Calculated properties

Q: What does PET-MAD-S 1.6 (machine-learned potential) give for Al$_3$Ga$_3$P$_2$As$_3$Sb [Cm]?
A: The volume is 23.0 Å³ per atom.

Task: estimate the r2SCAN result for Pd$_4$Pt$_3$Cu$_4$ [R$\bar{3}$m].
Answer: volume 13.9 Å³ per atom

Task: estimate the PBEsol result for rhombohedral antimony (uniaxially strained by +0.5% along [1$\bar{1}$00]).
Answer: volume 29.9 Å³ per atom
When unstrained Sb (R-3m) is measured, the volume is 30.14 Å³/atom (diffraction).

Q: What does PET-MAD-S 1.6 (machine-learned potential) give for B1 yttrium arsenide?
A: The volume is 24.6 Å³ per atom.
Measurements on YAs (Fm-3m) find a volume of 24.21 Å³/atom (diffraction).

Task: estimate the GFN1-xTB (tight binding) result for rock-salt TiC [Fm-3m] (at 9 GPa).
Answer: volume 9.5 Å³ per atom
In the lab, TiC (Fm-3m) at ambient pressure shows a volume of 10.13 Å³/atom (diffraction).

Task: estimate the PET-OMAD-S (machine-learned potential) result for hexagonal lithium antimonide [P6$_3$/mmc].
Answer: volume 19.2 Å³ per atom
When it is measured, the volume is 19.88 Å³/atom (diffraction).

Q: What does PET-OMat-S (machine-learned potential) give for Al2LuYO6 [I-42m, #121] (at 10 GPa)?
A: The volume is 9.7 Å³ per atom.

Task: estimate the optB88-vdW result for B2 RuTi.
Answer: volume 14.6 Å³ per atom
Experiment gives it a volume of 14.47 Å³/atom (diffraction).

Q: What does PBE+D3 give for potassium telluride [Fm$\bar{3}$m] ((001) biaxial strain, ε = +2%)?
A: The volume is 46.3 Å³ per atom.
Experimentally, unstrained K2Te (Fm-3m) has a volume of 45.15 Å³/atom (diffraction).

Task: estimate the LAK result for HgZnAs [F$\bar{4}$3m].
Answer: volume 24.3 Å³ per atom

Task: estimate the PBEsol result for B2 RuGa [Pm$\bar{3}$m] (P = 3 GPa).
Answer: volume 13.2 Å³ per atom
Measurements on RuGa (Pm-3m) at ambient pressure find a volume of 13.64 Å³/atom (diffraction).

Task: estimate the PET-OMAD-S (machine-learned potential) result for ε-HfH2 [I4/mmm].
Answer: volume 8.5 Å³ per atom
Experiment gives HfH2 (I4/mmm) a volume of 8.77 Å³/atom (diffraction).

Task: estimate the PBE+U result for GdFeAl [Amm2].
Answer: volume 18.6 Å³ per atom

Task: estimate the LDA result for Na$_2$In$_2$SeS$_3$ [Cm].
Answer: volume 20.6 Å³ per atom

Q: What does r2SCAN give for La$_3$Y$_4$Th$_4$ [I4/mmm]?
A: The volume is 33.8 Å³ per atom.

Q: What does r²SCAN+U give for FrFeSn$_2$O$_6$ [P$\bar{1}$]?
A: The volume is 18.7 Å³ per atom.

Q: What does r2SCAN give for TiAu$_2$ [I4/mmm]?
A: The volume is 16.9 Å³ per atom.
As measured, TiAu2 (I4/mmm) has a volume of 16.74 Å³/atom (diffraction).

Task: estimate the r2SCAN result for LiRuO$_3$ [R32].
Answer: volume 10.2 Å³ per atom

Q: What does PET-OMat-S (machine-learned potential) give for In$_2$ScN$_3$ [P$\bar{3}$m1]?
A: The volume is 12.5 Å³ per atom.

Task: estimate the PET-OMAD-S (machine-learned potential) result for Ti$_2$AlN [P6$_3$/mmc].
Answer: volume 12.9 Å³ per atom

Q: What does optB88-vdW give for zinc-blende ZnS [F-43m] (+3% biaxial strain in the (001) plane)?
A: The volume is 20.5 Å³ per atom.
As measured, unstrained ZnS (F-43m) has a volume of 19.78 Å³/atom (diffraction).

Q: What does r2SCAN give for Ga$_4$Te [P$\bar{3}$m1]?
A: The volume is 25.0 Å³ per atom.

Q: What does PET-OMAD-S (machine-learned potential) give for CsCl-type CsI [Pm-3m]?
A: The volume is 45.6 Å³ per atom.
Experiment gives it a volume of 47.62 Å³/atom (diffraction).

Q: What does PBEsol give for gallium(III) phosphide?
A: The volume is 20.1 Å³ per atom.
In experiments on it, the volume is 20.24 Å³/atom (diffraction).

Task: estimate the r2SCAN result for bismuth orthoborate [Pnma].
Answer: volume 12.4 Å³ per atom
In the lab, BiBO3 (P21/c) shows a volume of 13.07 Å³/atom (diffraction).

Task: estimate the r2SCAN result for PdBi2 [Pa-3].
Answer: volume 25.9 Å³ per atom
In the lab, PdBi2 (I4/mmm) shows a volume of 24.46 Å³/atom (diffraction).

Task: estimate the r²SCAN+rVV10 result for BiSn$_2$S$_2$Br$_3$ [Cmcm].
Answer: volume 27.7 Å³ per atom

Task: estimate the r2SCAN result for SrCaZn4N4 [P-3m1].
Answer: volume 12.8 Å³ per atom

Q: What does PW91 give for CaAl2Si2-type BaCd$_2$As$_2$?
A: The volume is 28.2 Å³ per atom.

Task: estimate the PBEsol result for calcium acetylide-I [I4/mmm] (uniaxially strained by +3% along [110]).
Answer: volume 15.7 Å³ per atom
When unstrained CaC2 (P-1) is measured, the volume is 16.32 Å³/atom (diffraction).

Q: What does PBEsol give for CdCu$_2$S$_2$ [I4/mmm]?
A: The volume is 16.2 Å³ per atom.

Task: estimate the r2SCAN result for Ti$_2$Ni$_2$InSb [P$\bar{4}$m2].
Answer: volume 17.2 Å³ per atom